{"compound": "cubic Ti6PtGa", "space_group": "Pm-3, No. 200", "method": "PBEsol+DMFT", "electronic specific heat coefficient C_el/T [mJ/(mol K²)]": 31.712}
{"compound": "Zr2TaFe", "space_group": "P4mm", "method": "PBEsol+DMFT", "electronic specific heat coefficient C_el/T [mJ/(mol K²)]": 20.028}
{"compound": "tetragonal FeS (iron monosulfide)", "space_group": "P4/nmm, No. 129", "measured": "Sommerfeld coefficient = 5.1 mJ/(mol K²) (at a low temperature, from the heat capacity, on a single crystal)", "method": "PBEsol+DMFT", "electronic specific heat coefficient C_el/T [mJ/(mol K²)]": 3.100}
{"compound": "RhPd", "system": "(0001) film, about 9 Å thick ({0001} on the underlying hexagonal axes), with Li for the outermost Pd", "method": "PBEsol+DMFT", "electronic specific heat coefficient C_el/T [mJ/(mol K²)]": 7.038}